Calculated properties

r²SCAN run on Ag8Ru8O27 (P1) finished: volume = 11.7 Å³/atom
r²SCAN+rVV10 run on Tl4Bi3InS8 (R-3m) finished: volume = 26.1 Å³/atom
r²SCAN+rVV10 run on Sr6Te3SeS2 (C2/m) finished: volume = 32.4 Å³/atom
MACE-MPA-0 (machine-learned potential) run on CdHg2In3Sb3Se3 (Cm) finished: volume = 33.6 Å³/atom
r²SCAN run on LaTaCuSi (P4/nmm) finished: volume = 20.3 Å³/atom
DFT-LDA run on AlSe (aluminium monoselenide) (Fm-3m) finished: volume = 19.4 Å³/atom
SevenNet-0+D3(BJ) (machine-learned potential) run on LaLu2TaO7 (Cmcm), +1.5% biaxial strain in the (001) plane finished: volume = 13.5 Å³/atom
vdW-DF2 run on TaPd2Ni (P4/mmm), under biaxial strain of -2.4% in the (001) plane finished: volume = 15.5 Å³/atom
r²SCAN run on HgInPSe (R3m) finished: volume = 27.4 Å³/atom
r²SCAN+rVV10 run on Cs3Ag2CdBr9 (P-3m1) finished: volume = 31.7 Å³/atom
r²SCAN run on MnGaGe (P4/nmm) finished: volume = 16.2 Å³/atom
r²SCAN+rVV10 run on Cs2CaGeI6 (P4/mmm) finished: volume = 43.3 Å³/atom
PET-OMAD-S (machine-learned potential) run on HfGeSe (P4/nmm) finished: volume = 18.3 Å³/atom [expt.: volume = 18.61 Å³/atom (diffraction)]
GGA-PBEsol run on Al6P2AsSb3 (P3m1), under biaxial strain of +1.5% in the (11-20) plane finished: volume = 25.5 Å³/atom
r²SCAN run on Cs4TlAg3F12 (Im-3m) finished: volume = 18.2 Å³/atom
OFR2 run on MgCdVO4 (Cm) finished: volume = 12.2 Å³/atom
HSE run on Ti2Ag (I4/mmm), -1% uniaxial strain along [100] finished: volume = 17.1 Å³/atom
r²SCAN+rVV10 run on SrSe2 (Pnma) finished: volume = 26.0 Å³/atom
r²SCAN+D4 run on BiSeCl (bismuth selenide chloride) (Pnma) finished: volume = 28.1 Å³/atom
PET-OMat-S (machine-learned potential) run on ordered W0.5Mo0.5Ru (Pmmm) finished: volume = 14.9 Å³/atom
r²SCAN run on Pd3AgZn (C2/m) finished: volume = 15.0 Å³/atom
r²SCAN run on La3Zr5Ta2 (Pm) finished: volume = 26.9 Å³/atom
r²SCAN+rVV10 run on Na2PmAcTe4 (P2/m) finished: volume = 34.4 Å³/atom
HSE06+D3 run on NaLuS2 (sodium lutetium sulfide) (R-3m) finished: volume = 20.6 Å³/atom [expt.: volume = 21.49 Å³/atom (293 K, diffraction)]